SevenNet-l3i5+D3(BJ) (machine-learned potential) gives monoclinic C4H3FeO4P (Cc) an atomic volume of 13.1 A^3/atom. As measured, C4H3FeO4P (Cc) has a volume of 14.06 Å³/atom (123 K, diffraction).
hybrid DFT (HSE06) gives rhombohedral Al3 Mg2 S8 V1 (R-3m) a theoretical E_g^dir of 2.38 eV.
DFT (r2SCAN) gives a LaGe/N-terminated diamond(110) stack an interfacial energy γ of 4.34 J/m².
r2SCAN+rVV10 gives a TaC(100) [Fm-3m]/PtGe2(101) [Pnnm] junction a work of separation (WoS) of 1.81 J/m², a shortest interatomic distance across the interface of 2.22 Å and a contact potential difference Φ(TaC) − Φ(PtGe2) of -0.850 eV.
evGW0@r2SCAN gives Ge4SeTe3 (Pmc21) a theoretical E_gap of 0.40 eV.
DFT (r2SCAN) gives monoclinic F1 Se1 Zn1 (C2) (T = 300 K) a median group velocity v_g of the heat carriers in the most thermally resistive direction of 1.2 km/s and a median lifetime of phonons carrying heat along the worst-conducting direction of 10 ps.
BEEF-vdW predicts that rhombohedral Be1 Cd3 Se3 Te1 (R3m) has an atomic volume of 28.2 A^3/atom.
DFT (r2SCAN) gives rhombohedral In2 La2 Mg15 (R-3m) a CIE L* of 88, an a* (CIELAB colour) of 2, a b* of 2 and a colour coordinate C* (CIELAB) of 2.
DFT-PBEsol predicts that tetragonal Au3 Y4 Zn1 (P4/mmm) has a frequency of the lowest Γ-point optical mode (negative values denote imaginary frequencies) of 42.77 cm⁻¹.
MACE-MPA-0 (machine-learned potential) gives CdGaAlSe3Te (P1) an enthalpy of formation of -0.66 eV per atom.
DFT (r2SCAN) gives Sc3NiIr (Pmmn) a V_zz at the Ni nucleus of -0.89 ×10²¹ V/m², an asymmetry parameter η of the Ni EFG tensor of 0.13, a magnitude of the Ni quadrupole coupling constant of 3.49 MHz and a Ni NQR frequency ν_NQR (highest line) of 1.75 MHz.
DFT (r2SCAN) gives amorphous Zr51P20Ta19Cu10 (remark: a learned potential made the glass; this method failed its lab check) a total thermal conductivity at 100 K of 1.65 W/m·K, a total thermal conductivity at 150 K of 2.35 W/m·K, a total thermal conductivity at 200 K of 3.01 W/m·K, a total thermal conductivity at 250 K of 3.67 W/m·K, a total thermal conductivity at 400 K of 5.66 W/m·K and a total thermal conductivity at 500 K of 7.01 W/m·K.
r2SCAN+SOC gives Ta_Ti in tetragonal Cr1 Ti2 Zn1 (P4/mmm) (1/16 substitution) a near-Fermi-level density of states (DOS, window half-width ≈ 0.4 eV) of 0.940 states/eV per atom.
r2SCAN+rVV10 predicts that a CuAu(101)/MoC(10−11) stack has an interfacial cleavage energy of 2.95 J/m², an adhesion energy W_ad (capped at twice the metal's surface energy) of 2.81 J/m², a contact angle θ of 0 deg and an interface spacing of 2.20 Å.
r2SCAN with HSE06 band edges predicts that Al_Y in trigonal Al1 O6 Te1 Y1 (P-31c) (growth conditions most conducive to defect formation) (remark: further charges may be stable) has a defect formation enthalpy with the Fermi energy at midgap of 2.90 eV.
DFT (r2SCAN) predicts that Ta4Nb3Au2 (C2/m) has an interband contribution to ε_2 at 0.5 eV of 144, an interband contribution to ε_2 at 0.75 eV of 84, an interband contribution to ε_2 at 1 eV of 55, an interband contribution to ε_2 at 1.25 eV of 37, an interband contribution to ε_2 at 1.5 eV of 32 and an interband contribution to ε_2 at 2 eV of 25.
r2SCAN+rVV10 predicts that trigonal As1 Bi1 Hg1 (P3m1) has a G of 14 GPa and a Young's modulus of 36 GPa.
r2SCAN+rVV10 shifted to the HSE06 gap predicts that K3Sm2ErS6 (C2/m) has a RI (λ = 589 nm, ⊥ ab plane) of 2.17, a refractive index along the b axis at 589 nm of 2.31 and a refractive index n_a at 589 nm of 2.31.
DFT (LDA) gives trigonal Ge2 La1 Ni2 Zr1 (P-3m1) a near-Fermi-level density of states (DOS, window half-width ≈ 0.2 eV) of 0.605 states/eV per atom.
r2SCAN+rVV10 gives a-Y0.55Hf0.45O1.109N0.41 (remark: a learned potential made the glass; this method failed its lab check; its conductivities tend to be low) a k_AF (T = 300 K) of 0.818 W/m·K and a thermal diffusivity at 300 K of 0.352 mm²/s.
optPBE-vdW predicts that rhombohedral Cl2 La2 Sn1 (R-3m) has a bulk modulus of 23 GPa.
HSE06+D3 gives orthorhombic C2HCl5 (Pnma) a distance from carbon to the furthest atom in its first coordination sphere of 1.548 Å.
HISS gives tetragonal As1 Ru2 Si1 Sr1 (I4mm) a theoretical E_gap of 0.00 eV.
r2SCAN+U predicts that rhombohedral Fe3 Mn2 O24 P6 W1 (R3) has a magnitude of the Mn spin magnetic moment with spin-orbit coupling of 4.32 μ_B, a magnitude of the Fe spin magnetic moment with spin-orbit coupling of 4.01 μ_B, a magnitude of the W spin magnetic moment with spin-orbit coupling of 0.42 μ_B and a total spin magnetic moment with spin-orbit coupling of 4.05 μB per formula unit.